Calculated properties

PET-OMAD-S (machine-learned potential) gives tetragonal N3 Ti1 Zr2 (I4/mmm) a lowest zone-center optical phonon frequency (negative if imaginary) of 167.9 cm^-1, a coefficient of linear expansion at 300 K averaged over the three principal axes of 8.368 ppm/°C, a Grüneisen γ(300 K) of 2.052, a molar heat capacity at constant pressure and 300 K of 118.08 J/(mol K) and an entropy (298.15 K) of 111.90 J/(mol K).
PBEsol predicts that L10 PtZn (at 5 GPa) has a lowest zone-center optical phonon frequency (negative if imaginary) of 171.2 cm^-1, a coefficient of linear expansion at 300 K averaged over the three principal axes of 9.456 ppm/°C, a Grüneisen γ(300 K) of 2.235, a molar heat capacity at constant pressure and 300 K of 48.80 J/(mol K) and an entropy (298.15 K) of 72.26 J/(mol K).
PBEsol gives hexagonal La₂O₃ (P3̄m1) a lowest zone-center optical phonon frequency (negative if imaginary) of 103.9 cm^-1, a coefficient of linear expansion at 300 K averaged over the three principal axes of 12.54 ppm/°C, a linear thermal expansion coefficient perpendicular to the c axis at 300 K of 10.44 ppm/°C, a linear expansion coefficient α∥c at 300 K of 16.72 ppm/°C, a Grüneisen γ(300 K) of 1.967 and a molar heat capacity at constant pressure and 300 K of 110.15 J/(mol K). As measured, La2O3 (P-3m1) has a linear thermal expansion coefficient of 11.9 10⁻⁶/K (hexagonal), a linear thermal expansion coefficient of 11.9 10⁻⁶/K (298 to 1053 K) and a heat capacity of 108.8 J/(mol K) (298.15 K, evaluated compilation).
PBEsol predicts that L12 TiRh₃ has a lowest zone-center optical phonon frequency (negative if imaginary) of 171.7 cm^-1, a coefficient of linear expansion at 300 K averaged over the three principal axes of 8.201 ppm/°C, a Grüneisen γ(300 K) of 2.208, a molar heat capacity at constant pressure and 300 K of 97.48 J/(mol K) and an entropy (298.15 K) of 122.12 J/(mol K).
PET-OMAD-S (machine-learned potential) gives wurtzite ZnO (P6₃mc) (at 8 GPa) a lowest zone-center optical phonon frequency (negative if imaginary) of 76.11 cm^-1, a coefficient of linear expansion at 300 K averaged over the three principal axes of 0.540 ppm/°C, a Grüneisen γ(300 K) of 0.100, a molar heat capacity at constant pressure and 300 K of 39.26 J/(mol K) and an entropy (298.15 K) of 45.14 J/(mol K). Measurements on ZnO (P63mc) at ambient pressure find a linear thermal expansion coefficient of 4 10⁻⁶/K (average coefficient), a Grüneisen parameter of 0.81 and a standard entropy of 43.64 J/(mol K) (single crystal, 298.15 K, calorimetry). Measurements on ZnO (hexagonal, P63mc) at ambient pressure find a heat capacity of 40.6 J/(mol K).
PET-OMAD-S (machine-learned potential) gives chalcopyrite CuInTe₂ a lowest zone-center optical phonon frequency (negative if imaginary) of 46.39 cm^-1, a coefficient of linear expansion at 300 K averaged over the three principal axes of 7.561 ppm/°C, a Grüneisen γ(300 K) of 0.815, a molar heat capacity at constant pressure and 300 K of 97.24 J/(mol K) and an entropy (298.15 K) of 175.88 J/(mol K). In experiments on it, the linear thermal expansion coefficient is 7.1 10⁻⁶/K and the standard entropy is 180.8 J/(mol K) (298 K, integrated from measured Cp, low-temperature calorimetry).
PET-OMAD-S (machine-learned potential) gives Mo3Ni (Pm-3m) a lowest zone-center optical phonon frequency (negative if imaginary) of 180.0 cm^-1, a coefficient of linear expansion at 300 K averaged over the three principal axes of 12.29 ppm/°C, a Grüneisen γ(300 K) of 3.377, a molar heat capacity at constant pressure and 300 K of 97.84 J/(mol K) and an entropy (298.15 K) of 131.92 J/(mol K).
PET-OMAD-S (machine-learned potential) predicts that scheelite SrWO4 (I41/a) has a lowest zone-center optical phonon frequency (negative if imaginary) of 66.00 cm^-1, a coefficient of linear expansion at 300 K averaged over the three principal axes of 11.52 ppm/°C, a Grüneisen γ(300 K) of 1.072, a molar heat capacity at constant pressure and 300 K of 117.00 J/(mol K) and an entropy (298.15 K) of 144.00 J/(mol K). Experiment gives SrWO4 (I41/a) a linear thermal expansion coefficient of 13.21 10⁻⁶/K (along c, 303 K, quoted from Deshpande and Suryanarayana), a heat capacity of 31.413 cal/(mol K) (298 K) and a standard entropy of 133.9 J/(mol K) (298 K).
PET-OMAD-S (machine-learned potential) predicts that hexagonal C2 W1 Zr1 (P6̄m2) has a lowest zone-center optical phonon frequency (negative if imaginary) of 152.8 cm^-1, a coefficient of linear expansion at 300 K averaged over the three principal axes of 5.622 ppm/°C, a linear thermal expansion coefficient perpendicular to the c axis at 300 K of 4.095 ppm/°C, a linear expansion coefficient α∥c at 300 K of 8.675 ppm/°C, a Grüneisen γ(300 K) of 1.789 and a molar heat capacity at constant pressure and 300 K of 72.44 J/(mol K).
PBEsol gives rhombohedral LiNbO₃ (R3c) (at 4 GPa) a lowest zone-center optical phonon frequency (negative if imaginary) of 157.8 cm^-1, a coefficient of linear expansion at 300 K averaged over the three principal axes of 9.548 ppm/°C, a Grüneisen γ(300 K) of 1.269, a molar heat capacity at constant pressure and 300 K of 94.35 J/(mol K) and an entropy (298.15 K) of 83.35 J/(mol K). Measurements on LiNbO3 (R3c) at ambient pressure find a linear thermal expansion coefficient of 10 10⁻⁶/K (273 to 673 K, mean linear coefficient) and a heat capacity of 94.5 J/(mol K) (300 K). Measurements on LiNbO3 (hexagonal, R3c) at ambient pressure find a standard entropy of 85.4 J/(mol K) (298 K).
PET-OMAD-S (machine-learned potential) predicts that CoB (Pnma) has a lowest zone-center optical phonon frequency (negative if imaginary) of 209.4 cm^-1, a coefficient of linear expansion at 300 K averaged over the three principal axes of 6.465 ppm/°C, a Grüneisen γ(300 K) of 1.579, a molar heat capacity at constant pressure and 300 K of 35.66 J/(mol K) and an entropy (298.15 K) of 29.16 J/(mol K). Experiment gives it a heat capacity of 34.6 J/(mol K) (B27, 298 K) and a standard entropy of 30.6 J/(mol K) (298 K).
PBEsol predicts that AlB2-type TaB₂ has a lowest zone-center optical phonon frequency (negative if imaginary) of 418.6 cm^-1, a coefficient of linear expansion at 300 K averaged over the three principal axes of 5.982 ppm/°C, a Grüneisen γ(300 K) of 1.874, a molar heat capacity at constant pressure and 300 K of 50.49 J/(mol K) and an entropy (298.15 K) of 47.43 J/(mol K). As measured, it has a linear thermal expansion coefficient of 8.2 10⁻⁶/K, a heat capacity of 48.12 J/(mol K) (298.15 K) and a standard entropy of 46 J/(mol K) (hexagonal, 298 K).
PBEsol gives rhombohedral Al1 Ga1 N2 (R3m) a lowest zone-center optical phonon frequency (negative if imaginary) of 175.4 cm^-1, a coefficient of linear expansion at 300 K averaged over the three principal axes of 3.542 ppm/°C, a linear thermal expansion coefficient perpendicular to the c axis at 300 K of 3.531 ppm/°C, a linear expansion coefficient α∥c at 300 K of 3.565 ppm/°C, a Grüneisen γ(300 K) of 0.827 and a molar heat capacity at constant pressure and 300 K of 66.20 J/(mol K).
PET-OMAD-S (machine-learned potential) gives tetragonal Al3 Ni1 Rh1 Ru1 (P4mm) a lowest zone-center optical phonon frequency (negative if imaginary) of 119.9 cm^-1, a coefficient of linear expansion at 300 K averaged over the three principal axes of 9.593 ppm/°C, a Grüneisen γ(300 K) of 1.810, a molar heat capacity at constant pressure and 300 K of 135.00 J/(mol K) and an entropy (298.15 K) of 148.80 J/(mol K).
PET-OMAD-S (machine-learned potential) gives rhombohedral Rb1 S2 Y1 (R3̄m) a lowest zone-center optical phonon frequency (negative if imaginary) of 75.62 cm^-1, a coefficient of linear expansion at 300 K averaged over the three principal axes of 17.00 ppm/°C, a linear thermal expansion coefficient perpendicular to the c axis at 300 K of 14.11 ppm/°C, a linear expansion coefficient α∥c at 300 K of 22.78 ppm/°C, a Grüneisen γ(300 K) of 1.528 and a molar heat capacity at constant pressure and 300 K of 96.32 J/(mol K).
PET-OMAD-S (machine-learned potential) gives tetragonal As1 Nb1 (I4₁md) a lowest zone-center optical phonon frequency (negative if imaginary) of 139.4 cm^-1, a coefficient of linear expansion at 300 K averaged over the three principal axes of 7.627 ppm/°C, a Grüneisen γ(300 K) of 1.571, a molar heat capacity at constant pressure and 300 K of 46.58 J/(mol K) and an entropy (298.15 K) of 57.28 J/(mol K). When As1 Nb1 (I41md) is measured, the heat capacity is 46.08 J/(mol K) (Weyl semimetal phase, single crystal, 300 K, thermal relaxation calorimetry).